Simulation summary

formula, space group, functional, result, experimental value
NaBa2CeSe4, No. 10, hybrid DFT (HSE06), calculated lowest direct bandgap 2.10 eV, -
NaSnSb, P63mc, hybrid DFT (HSE06), calculated lowest direct bandgap 0.68 eV; calculated band gap with SOC 0.00 eV, -
CaPbAc2O6, No. 14, DFT (r2SCAN), calculated lowest direct bandgap 3.32 eV; calculated band gap with SOC 2.90 eV, -
PbMn2O6, No. 162, hybrid DFT (HSE06), calculated lowest direct bandgap 2.39 eV; calculated band gap with SOC 2.23 eV, -
Rb2Gd4Cu4S9, C2/m, hybrid DFT (HSE06), calculated lowest direct bandgap 1.93 eV, "optical gap = 1.94 eV (at an unstated temperature, by diffuse reflectance)"
Mg2Ge2As3P, No. 5, DFT (r2SCAN), calculated lowest direct bandgap 1.46 eV, -
TlPbMnCl6, No. 1, hybrid DFT (HSE06), calculated lowest direct bandgap 1.73 eV; calculated band gap with SOC 1.73 eV, -
Ca10Se3F16, No. 25, hybrid DFT (HSE06), calculated lowest direct bandgap 2.37 eV, -
KCeGeS4, No. 4, hybrid DFT (HSE06), calculated lowest direct bandgap 3.35 eV, -
GaGe2Si4As, R3m, hybrid DFT (HSE06), calculated lowest direct bandgap 1.26 eV, -
MnAlSi, No. 62, hybrid DFT (HSE06), calculated lowest direct bandgap 2.21 eV; calculated band gap with SOC 1.93 eV, -
MnSc7Br12, No. 148, hybrid DFT (HSE06), calculated lowest direct bandgap 0.36 eV, -
Gd2SnS5, Pbam, hybrid DFT (HSE06), calculated lowest direct bandgap 0.92 eV; calculated band gap with SOC 0.86 eV, -
Li2CuCo2O6, No. 12, hybrid DFT (HSE06), calculated lowest direct bandgap 1.40 eV, -
Rb4MnBr6, No. 167, hybrid DFT (HSE06), calculated lowest direct bandgap 4.93 eV, -
Na2Ti2O5, C2/m, hybrid DFT (HSE06), calculated lowest direct bandgap 5.11 eV; volumetric mass density 2.99 g/cm^3; E_compound − E_competing phases 30 meV/atom, Na2Ti2O5 (orthorhombic): density = 3.42 g/cm³